Computed values

1. Ir7W (space group Fm-3m): r2SCAN meta-GGA shear modulus 243 GPa, Young's modulus E 600 GPa
2. InPt4Y (space group F-43m): r2SCAN meta-GGA shear modulus 58.5 GPa, Young's modulus E 158 GPa, transverse contraction ratio 0.35, D_calc 15 g/cm^3, hydrostatic bulk modulus 178 GPa, Ranganathan–Ostoja-Starzewski anisotropy index 0.52
3. CdBe4Po4Te (space group I-4): r2SCAN meta-GGA shear modulus 28 GPa, Young's modulus E 71 GPa
4. Mn3CoIr4 (space group P-3m1): r2SCAN meta-GGA shear modulus 119 GPa, Young's modulus E 303 GPa
5. Ni6Mg4Ge2AsO16 (space group R-3m): r2SCAN+U shear modulus 83 GPa, Young's modulus E 213 GPa
6. Pt5YGe2 (space group Immm): r2SCAN meta-GGA shear modulus 53.2 GPa, Young's modulus E 145 GPa, transverse contraction ratio 0.36, D_calc 14.6 g/cm^3, hydrostatic bulk modulus 169 GPa, Ranganathan–Ostoja-Starzewski anisotropy index 0.36
7. Mn3Ca2F10 (space group R-3m): r2SCAN+U shear modulus 38 GPa, Young's modulus E 101 GPa
8. Sc4Sb2AsP (space group P2/m): r2SCAN meta-GGA shear modulus 49.5 GPa, Young's modulus E 124 GPa, transverse contraction ratio 0.25, D_calc 4.91 g/cm^3, hydrostatic bulk modulus 82.6 GPa, Ranganathan–Ostoja-Starzewski anisotropy index 0.61
9. Li2Cr(CO3)(PO4) (space group P21): r2SCAN+U shear modulus 39 GPa, Young's modulus E 102 GPa
10. cubic perovskite ZrBaO3: r2SCAN meta-GGA shear modulus 101 GPa, Young's modulus E 250 GPa, transverse contraction ratio 0.24, D_calc 6.18 g/cm^3, hydrostatic bulk modulus 163 GPa, Ranganathan–Ostoja-Starzewski anisotropy index 0.08; vs experimental value: shear modulus = 97.2 GPa (polycrystal, 96% dense, 298 K), Young's modulus = 243 GPa, Poisson's ratio = 0.31, density = 6.26 g/cm³ (cubic, theoretical (X-ray) density)
11. Cu3LaP2 (space group C2/m): r2SCAN meta-GGA shear modulus 36.1 GPa, Young's modulus E 95.5 GPa, transverse contraction ratio 0.32, D_calc 6.60 g/cm^3, hydrostatic bulk modulus 85.3 GPa, Ranganathan–Ostoja-Starzewski anisotropy index 3.3
12. AgAuO2 (space group P21/c): r2SCAN meta-GGA shear modulus 21 GPa, Young's modulus E 58 GPa